First-principles data

When chromium(III) fluoride (space group R$\bar{3}$c) is calculated with r2SCAN+U, the highest mode slope is 0.1 cm-1/GPa, the highest mode Gruneisen parameter is 0.00, the least Gruneisen parameter of modes from 50 cm-1 is -0.01 and the bulk modulus is 39 GPa. Measurements on it find a bulk modulus of 29.2 GPa (high-pressure neutron powder diffraction). We ran r²SCAN on Gd$_{3}$InO$_{6}$ (space group R$\bar{3}$) and found that its bulk modulus is 147 GPa. We ran r2SCAN+rVV10 shifted to the HSE06 gap on BaTlInAs$_{2}$ (space group C2/m) and found that its refractive index at 589 nm (along b) is 3.90, its refractive index at 589 nm (at 11° from c) is 4.21 and its refractive index at 589 nm (at 43° from a) is 4.32. We ran r2SCAN+rVV10 on Cs$_{2}$BaThS$_{4}$ (space group P2/m) and found that its distance to the next valence band is 0.07 eV.